compound  space group  system  functional  result  measured
CaNi2Si2  I4/mmm  -  PET-OMAD-S (machine-learned potential)  lowest q = 0 optical phonon frequency ν_opt (minus sign if imaginary) 135.7 cm^-1; average linear thermal expansion coefficient at 300 K 13.27 10⁻⁶/K; heat-capacity-weighted average of the mode Grüneisen parameters at 300 K 1.729; Cp at 300 K 113.45 J/(mol K); S_298.15 131.80 J/(mol K)  -
2H-SeZn  -  -  PBEsol  lowest q = 0 optical phonon frequency ν_opt (minus sign if imaginary) 53.27 cm^-1; average linear thermal expansion coefficient at 300 K 7.143 10⁻⁶/K; α⊥c(300 K) 7.374 10⁻⁶/K; linear thermal expansivity along c at 300 K 6.680 10⁻⁶/K; heat-capacity-weighted average of the mode Grüneisen parameters at 300 K 0.794; Cp at 300 K 47.54 J/(mol K)  SeZn (F-43m): linear thermal expansion coefficient = 7.7 10⁻⁶/K (Kodak Irtran 4), Grüneisen parameter = 0.75 (high-temperature value, thermal expansion); SeZn (sphalerite, F-43m): linear thermal expansion coefficient = 7.2 10⁻⁶/K; SeZn (zinc blende, F-43m): linear thermal expansion coefficient = 7.4 10⁻⁶/K; SeZn (α, zinc blende, F-43m): heat capacity = 47.74 J/(mol K) (298.15 K)
B2 AlNi  Pm-3m  at 2.5 GPa  PBEsol  average linear thermal expansion coefficient at 300 K 10.96 10⁻⁶/K; heat-capacity-weighted average of the mode Grüneisen parameters at 300 K 1.891; Cp at 300 K 45.56 J/(mol K); S_298.15 50.26 J/(mol K)  AlNi (B2 (CsCl type), Pm-3m) at ambient pressure: linear thermal expansion coefficient = 15.1 10⁻⁶/K; AlNi (Pm-3m) at ambient pressure: heat capacity = 45.9 J/(mol K) (300 K); AlNi (cubic, Pm-3m) at ambient pressure: standard entropy = 54.1 J/(mol K) (298 K)
2H-CuFeO2  P63/mmc  -  harmonic phonons (r2SCAN+U, with PBE+U's Born charges)  average phonon frequency (r2SCAN+U) 330 cm^-1; maximum phonon frequency (r2SCAN+U) 728 cm^-1; phonon zero-point energy EZP from r2SCAN with a Hubbard U correction 61.3 meV/atom; r2SCAN+U harmonic constant-volume heat capacity at 298 K 78.8 J/(mol K)  CuFeO2 (R-3m): heat capacity = 80 J/(mol K) (298 K)
LiSi4Ti4  C2/m  -  a learned potential, harmonic, at constant volume, on a structure that the potential relaxed and DFT didn't  harmonic phonon heat capacity at 298 K calculated with a machine-learned potential 186.3 J/(mol K)  -
LiO6Sr3Ta  R-3c  -  r2SCAN, harmonic  entropy of lattice vibrations at 298 K at the r2SCAN level 275 J/(mol K); DFT (r2SCAN) frequency of the lowest-lying period-doubling lattice mode (imaginary taken as negative) 40 cm^-1; highest Γ-point phonon frequency without LO-TO splitting (r2SCAN) 748 cm^-1; mean vibrational frequency from the r²SCAN functional 283 cm^-1; E_ZPE (r2SCAN) 52.6 meV/atom; r2SCAN imaginary soft-mode frequency (most negative value, 0 if none) 0 cm^-1  -
AlNaS4Si  I-4  -  PBEsol, harmonic, at constant volume  harmonic lattice specific heat at 298 K computed with the PBEsol functional 148.4 J/(mol K)  -
perovskite O3TiY  Pnma  -  r2SCAN+U, harmonic, at constant volume  r2SCAN+U harmonic constant-volume heat capacity at 298 K 98.5 J/(mol K)  -
Li3WO4  P-1  -  r2SCAN+U, harmonic  upper limit over lower limit of the lowest-frequency gap in the r2SCAN+U phonon spectrum (set to 1 without a gap) 1; phonon zero-point energy EZP from r2SCAN with a Hubbard U correction 72.0 meV/atom; r2SCAN+U vibrational entropy S_vib at 298 K 129.6 J/(mol K)  -
B6HfV2  R-3m  -  PET-OMAD-S (machine-learned potential)  average linear thermal expansion coefficient at 300 K 6.334 10⁻⁶/K; heat-capacity-weighted average of the mode Grüneisen parameters at 300 K 1.510; Cp at 300 K 140.94 J/(mol K); S_298.15 106.92 J/(mol K)  -
AcRu2Si2  I4/mmm  -  PBEsol, quasi-harmonic to first order, at constant pressure  isobaric heat capacity Cp at 300 K (PBEsol) 113.5 J/(mol K)  -
C2CoNaO6  R-3  -  PBEsol, harmonic  ratio of upper to lower edge frequency of the lowest phonon band gap (PBEsol, 1 if no gap) 1.42; phonon zero-point energy (ZPE) with the PBEsol functional 107.6 meV/atom; phonon entropy at 298 K calculated with the PBEsol functional 137 J/(mol K)  -